DFT results

formula	symmetry	case	method	remark	theoretical bandgap [eV]	observed
wolframite-type scandium tantalate	P2/c, monoclinic	-	r2SCANh	-	5.59	-
V2MoPd	P4/nmm	-	DFT (LDA)	-	0.00	-
spinel cadmium aluminate	Fd-3m, cubic	applied [110]–[001] shear of +3%	DFT-HSE06	-	4.34	-
Pb2Zn3S3Te2	R3m	-	SG4	-	0.00	-
CeMn2UO8	I-4	-	DFT-HSE06	-	1.84	-
NdBi3O4Br4	Amm2, orthorhombic	-	DFT-HSE06	4f levels left out	3.24	-
lead diselenide (PbSe2)	Pa-3, cubic	-	r2SCAN+rVV10	-	0.54	-
BaAl2GeO6	C2/c, monoclinic	-	DFT-HSE06	-	5.85	-
C12H12O3SeW	P-1, triclinic	-	DFT-HSE06	-	2.93	-
ScAlTe3	R-3, rhombohedral	-	MS2	-	0.55	-
Na2Ag2ThTe4	C2/m, monoclinic	-	r2SCAN+rVV10	-	0.82	-
Ca7Mg2N6	C2/m, monoclinic	-	DFT-HSE06	-	2.12	-
BeCd2Zn2Te5	R3m	on the lattice of BeHg2Zn2Te5	HISS	-	2.24	-
AuC2N3	Cmcm, orthorhombic	+2.4% biaxial strain in (001), no Poisson relaxation	GW (G₀W₀@PBE)	-	4.16	-
NbInSn	Cmcm, orthorhombic	fixed ZrInSn cell	HSE12s	-	0.00	-
ordered Cs0.5Li0.5BCl4	R-3, rhombohedral	-	DFT-HSE06	-	7.71	-
spinel Lu2CdSe4	-	-	DFT-r2SCAN	-	1.09	-
LiVCl4	P2/c	-	DFT-HSE06	-	2.59	-
Ti5S4	I4/m, tetragonal	-	DFT-r2SCAN	-	0.00	-
GaZrMoO6	P42nm, tetragonal	-	DFT-HSE06	-	2.31	-
lithium borocarbide (LiBC)	P63/mmc, hexagonal	-	DFT-HSE06	-	1.62	-
CdSnP14	Pnma	-	DFT-HSE06	-	2.02	-
perovskite calcium hafnate	-	-	DFT-HSE06	-	6.17	-
YHOSe	P21/m, monoclinic	-	HISS	-	3.46	-
CrC16S7F48	Cm, monoclinic	-	DFT-HSE06	-	3.84	-
cristobalite-like germanium diselenide	I-42d, tetragonal	-	HSE06@PBE	-	2.20	GeSe2 (amorphous, glass): optical gap 2.24 eV (approximate)
NbVSb4	Cm, monoclinic	-	r2SCAN-L	-	0.00	-
Ga2AlP2Sb(0 1 0) surface	Cm, monoclinic	slab thickness = 4.0 Å	DFT (LDA)	-	1.72	-
KSO2Br	Pmmn, orthorhombic	-	DFT-HSE06	-	2.68	-
ZnIn2	I4/mcm, tetragonal	-	HSE12s+SOC	-	0.00	-
vacancy-ordered double perovskite cesium hexachlorozirconate	-	-	DFT-HSE06	-	4.95	Cs2ZrCl6 (Fm-3m): optical gap 4.77 eV (nanostructure, UV-visible absorption onset)
Sr4Cu2Mn3O8Se2	I4/mmm, tetragonal	-	DFT-HSE06	-	0.00	-